First-principles data

crystal & symmetry & system & lab value & method & volume [Å^3/atom] \\
\hline
LiC & Immm & -0.8% biaxial strain in the (001) plane & unstrained LiC (Immm): volume = 11.99 Å³/atom (diffraction) & WC & 11.3 \\
CaNi2P2 & I4/mmm & - & - & DFT-LDA & 13.4 \\
rhombohedral Ag5Bi3O12 & R-3 & - & - & r²SCAN & 13.5 \\
tetragonal Ag2O4SiZn & P42/nnm & - & Ag2O4SiZn (Pc): volume = 12.98 Å³/atom (diffraction) & r²SCAN & 13.9 \\
rhombohedral Ca3Mg3O12W2 & R3 & - & - & r²SCAN & 11.5 \\
TcSb2 & I4/mcm & - & - & r²SCAN & 20.2 \\
rhombohedral S2V3 & R32 & - & - & PET-OMat-S (machine-learned potential) & 14.4 \\
orthorhombic InNaO6Ti2 & Pmc21 & - & - & HSE & 10.6 \\
B2 AlRu & - & (001) in-plane biaxial strain of -1% & unstrained AlRu (Pm-3m): volume = 13.39 Å³/atom (diffraction) & GGA-PBEsol & 13.0 \\
hexagonal BBaO4Y & P-6 & - & - & r²SCAN & 14.5 \\
orthorhombic Ga2N4Sr3 & Pnnm & - & - & r²SCAN & 16.1 \\
orthorhombic CuO3Sr2 & Immm & - & volume = 14.54 Å³/atom (diffraction) & MACE-MPA-0 (machine-learned potential) & 14.9 \\
BaZnGe & P63/mmc & - & volume = 27.68 Å³/atom (diffraction) & r²SCAN & 27.6 \\
monoclinic LuO6TaTi & Cc & - & - & GGA-PBE & 11.8 \\
orthorhombic ClLaTe & Pnma & - & - & HSE06+D3 & 27.0 \\
orthorhombic Ga & Cmce & - & volume = 19.47 Å³/atom (diffraction) & r²SCAN & 19.2 \\
AgBiS2 & R-3m & - & AgBiS2 (P-3m1): volume = 22.79 Å³/atom (diffraction) & DFT-LDA & 20.6 \\
orthorhombic O7PuV2 & Cmc21 & - & - & r²SCAN & 11.9 \\
Sr2MnZnSb2F2 & P-4m2 & - & - & r²SCAN & 21.9 \\
BaAlSiH & P3m1 & - & - & PET-OMAD-S (machine-learned potential) & 20.4 \\
tetragonal BiFeO6Sr2 & I4/mmm & - & - & PBE+U & 13.9 \\
TaRu2Al & P4/mmm & - & - & DFT-LDA & 14.1 \\
orthorhombic CaPtSr & Pnma & - & - & r²SCAN & 28.4 \\
YHfOsIr & P4mm & - & - & GGA-PBE & 18.8 \\